Computed values

Within r2SCAN meta-GGA, FeIrSbO6 in P-421m is found to have a maximum local moment m_max of 3.87 μ_B, a volume magnetization μ_0M of 0.00 T and a ferromagnetic stabilization energy relative to the lowest competing magnetic order of -137.2 meV per magnetic atom. H₃V₂Zr in R3̄m was studied in r2SCAN meta-GGA (remark: the magnetic order is undecided), where its maximum local moment m_max equals 1.25 μ_B, its volume magnetization μ_0M equals 0.00 T, its abs((N_↑ − N_↓)/(N_↑ + N_↓)) at E_F equals 0.0 % and its ferromagnetic stabilization energy relative to the lowest competing magnetic order equals -1 meV per magnetic atom. Within r2SCAN+U, KO₂V in I4̄2d is found to have a maximum local moment m_max of 1.48 μ_B, a volume magnetization μ_0M of 0.37 T and a ferromagnetic stabilization energy relative to the lowest competing magnetic order of 12 meV per magnetic atom. Within r2SCAN meta-GGA, CoGa₂O₇Sr₂ in P4̄2₁m is found to have a maximum local moment m_max of 2.99 μ_B, a volume magnetization μ_0M of 0.00 T and a ferromagnetic stabilization energy relative to the lowest competing magnetic order of -33 meV per magnetic atom. Within DFT (PBE), CrNaTe₂ in P3̄m1 is found to have a maximum local moment m_max of 3.05 μ_B, a volume magnetization μ_0M of 0.33 T and a ferromagnetic stabilization energy relative to the lowest competing magnetic order of 0.0 meV per magnetic atom. In experiments on CrNaTe2 (P-3m1), the saturation moment per atom is 0.65 μB (single crystal, in a saturating field, 2 K, SQUID magnetometry). Sr3VHO4 in Pmmm was studied in r2SCAN meta-GGA, where its maximum local moment m_max equals 1.27 μ_B, its volume magnetization μ_0M equals 0.00 T and its ferromagnetic stabilization energy relative to the lowest competing magnetic order equals -109 meV per magnetic atom. Cl₉Li₇O₂V₂ in C2/m was studied in r2SCAN+U+rVV10 (remark: the magnetic order is undecided), where its maximum local moment m_max equals 1.51 μ_B, its volume magnetization μ_0M equals 0.14 T and its ferromagnetic stabilization energy relative to the lowest competing magnetic order equals 0.0 meV per magnetic atom. Within r2SCAN meta-GGA, OsSiV in Pnma is found to have a maximum local moment m_max of 1.24 μ_B, a volume magnetization μ_0M of 0.00 T, an abs((N_↑ − N_↓)/(N_↑ + N_↓)) at E_F of 0.0 % and a ferromagnetic stabilization energy relative to the lowest competing magnetic order of -44 meV per magnetic atom. Cl₁₂Cr₅Cs₉O₁₂ in I4/m was studied in r2SCAN+U (remark: the magnetic order is undecided), where its maximum local moment m_max equals 2.77 μ_B, its volume magnetization μ_0M equals 0.03 T and its ferromagnetic stabilization energy relative to the lowest competing magnetic order equals 0.0 meV per magnetic atom. ilmenite (FeO₃Ti) was studied in r2SCAN meta-GGA, where its maximum local moment m_max equals 3.51 μ_B, its volume magnetization μ_0M equals 0.91 T and its ferromagnetic stabilization energy relative to the lowest competing magnetic order equals 24 meV per magnetic atom. In experiments on FeO3Ti (R-3), the ordered moment is 4 μB (ilmenite, for Fe). Within r2SCAN+U, Sr4Mn3O9 in Immm (remark: the magnetic order is undecided) is found to have a maximum local moment m_max of 3.43 μ_B, a volume magnetization μ_0M of 0.00 T, an abs((N_↑ − N_↓)/(N_↑ + N_↓)) at E_F of 0.0 % and a ferromagnetic stabilization energy relative to the lowest competing magnetic order of -6 meV per magnetic atom. NbNi₈ in I4/mmm was studied in DFT (PBE), where its maximum local moment m_max equals 0.23 μ_B, its volume magnetization μ_0M equals 0.14 T, its abs((N_↑ − N_↓)/(N_↑ + N_↓)) at E_F equals 46 % and its ferromagnetic stabilization energy relative to the lowest competing magnetic order equals 1 meV per magnetic atom. Within r2SCAN meta-GGA, Lu2ReRu3Al2 in Pn-3m is found to have a maximum local moment m_max of 0.37 μ_B, a volume magnetization μ_0M of 0.06 T, an abs((N_↑ − N_↓)/(N_↑ + N_↓)) at E_F of 7 % and a ferromagnetic stabilization energy relative to the lowest competing magnetic order of 2 meV per magnetic atom. RbLaTc2O6 in Pmma was studied in r2SCAN meta-GGA, where its maximum local moment m_max equals 1.40 μ_B, its volume magnetization μ_0M equals 0.00 T and its ferromagnetic stabilization energy relative to the lowest competing magnetic order equals -374 meV per magnetic atom. Al₅FeSc in P4/mmm was studied in r2SCAN meta-GGA, where its maximum local moment m_max equals 1.61 μ_B, its volume magnetization μ_0M equals 0.00 T, its abs((N_↑ − N_↓)/(N_↑ + N_↓)) at E_F equals 0.0 % and its ferromagnetic stabilization energy relative to the lowest competing magnetic order equals -115 meV per magnetic atom. Within r2SCAN meta-GGA, MoSb₂Ti₅ in P4₂/mcm is found to have a maximum local moment m_max of 0.56 μ_B, a volume magnetization μ_0M of 0.00 T, an abs((N_↑ − N_↓)/(N_↑ + N_↓)) at E_F of 0.0 % and a ferromagnetic stabilization energy relative to the lowest competing magnetic order of -1 meV per magnetic atom. Within r2SCAN+rVV10, CuMn₃Y₂ in R3̄m is found to have a maximum local moment m_max of 3.79 μ_B, a volume magnetization μ_0M of 0.00 T, an abs((N_↑ − N_↓)/(N_↑ + N_↓)) at E_F of 0.0 % and a ferromagnetic stabilization energy relative to the lowest competing magnetic order of -120 meV per magnetic atom. Heusler AlMnPd₂ was studied in r2SCAN meta-GGA (remark: the magnetic order is undecided), where its maximum local moment m_max equals 4.07 μ_B, its volume magnetization μ_0M equals 0.88 T, its abs((N_↑ − N_↓)/(N_↑ + N_↓)) at E_F equals 19 % and its ferromagnetic stabilization energy relative to the lowest competing magnetic order equals 1 meV per magnetic atom. In the lab, AlMnPd2 (cubic, Pm-3m) shows an ordered moment of 4.4 μB (for Mn, 4.2 K). Within r2SCAN meta-GGA, Bi₂LuMgRh₄ in R3̄m is found to have a maximum local moment m_max of 0.48 μ_B, a volume magnetization μ_0M of 0.15 T, an abs((N_↑ − N_↓)/(N_↑ + N_↓)) at E_F of 38 % and a ferromagnetic stabilization energy relative to the lowest competing magnetic order of 5 meV per magnetic atom. H₆IrK₂ in Fm3̄m was studied in r2SCAN meta-GGA, where its maximum local moment m_max equals 0.42 μ_B, its volume magnetization μ_0M equals 0.00 T and its ferromagnetic stabilization energy relative to the lowest competing magnetic order equals -259.6 meV per magnetic atom. CoO₂Rb in Cmcm was studied in r2SCAN meta-GGA, where its maximum local moment m_max equals 1.57 μ_B, its volume magnetization μ_0M equals 0.00 T and its ferromagnetic stabilization energy relative to the lowest competing magnetic order equals -114 meV per magnetic atom. Co₃Li₄O₁₀P₂ in C2 was studied in r2SCAN+U, where its maximum local moment m_max equals 2.52 μ_B, its volume magnetization μ_0M equals 0.00 T and its ferromagnetic stabilization energy relative to the lowest competing magnetic order equals -27 meV per magnetic atom. Fe₃IrN in Pm3̄m was studied in DFT (PBE), where its maximum local moment m_max equals 2.19 μ_B, its volume magnetization μ_0M equals 1.63 T, its abs((N_↑ − N_↓)/(N_↑ + N_↓)) at E_F equals 26 % and its ferromagnetic stabilization energy relative to the lowest competing magnetic order equals 10 meV per magnetic atom. Within r2SCAN+U, rhombohedral La₂MnNiO₆ in R3̄ is found to have a maximum local moment m_max of 2.73 μ_B, a volume magnetization μ_0M of 0.50 T and a ferromagnetic stabilization energy relative to the lowest competing magnetic order of 25 meV per magnetic atom. Experiment gives La2MnNiO6 (P21/c) a saturation moment per atom of 0.42 μB (polycrystal, magnetization at 5 K). Experiment gives La2MnNiO6 (double perovskite) an ordered moment of 3 μB (ceramic, for Mn, neutron diffraction). Within r2SCAN+U, K2NiCoF6 in P4/mmm is found to have a maximum local moment m_max of 2.62 μ_B, a volume magnetization μ_0M of 0.00 T and a ferromagnetic stabilization energy relative to the lowest competing magnetic order of -61 meV per magnetic atom. AlBeMn₂ in Fm3̄m was studied in r2SCAN meta-GGA, where its maximum local moment m_max equals 3.22 μ_B, its volume magnetization μ_0M equals 1.49 T, its abs((N_↑ − N_↓)/(N_↑ + N_↓)) at E_F equals 10 % and its ferromagnetic stabilization energy relative to the lowest competing magnetic order equals 26 meV per magnetic atom. Na5(O2)3 in I-4m2 was studied in r2SCAN meta-GGA, where its maximum local moment m_max equals 0.18 μ_B, its volume magnetization μ_0M equals 0.08 T, its abs((N_↑ − N_↓)/(N_↑ + N_↓)) at E_F equals 77 % and its ferromagnetic stabilization energy relative to the lowest competing magnetic order equals 0.0 meV per magnetic atom. CoLaO₃ in Pm was studied in HSE06 hybrid DFT, where its maximum local moment m_max equals 2.85 μ_B and its volume magnetization μ_0M equals 0.17 T. In experiments on CoLaO3 (phase not stated), the saturation moment per atom is 0.14 μB (film, 10 K, epitaxially strained on LSAT(111)). H₆Li₃Mn in R3 was studied in r2SCAN meta-GGA, where its maximum local moment m_max equals 1.51 μ_B, its volume magnetization μ_0M equals 0.29 T and its ferromagnetic stabilization energy relative to the lowest competing magnetic order equals 4 meV per magnetic atom. Li₅O₈V₃ in R3̄m was studied in r2SCAN meta-GGA, where its maximum local moment m_max equals 1.07 μ_B, its volume magnetization μ_0M equals 0.00 T and its ferromagnetic stabilization energy relative to the lowest competing magnetic order equals -32 meV per magnetic atom. Within r2SCAN+U, K₆Mn₆Ni₅O₂₃ in P1̄ (remark: the magnetic order is undecided) is found to have a maximum local moment m_max of 2.63 μ_B. Within r2SCAN meta-GGA, FePtO4 in Cmmm is found to have a maximum local moment m_max of 3.58 μ_B, a volume magnetization μ_0M of 0.00 T, an abs((N_↑ − N_↓)/(N_↑ + N_↓)) at E_F of 0.0 % and a ferromagnetic stabilization energy relative to the lowest competing magnetic order of -19 meV per magnetic atom.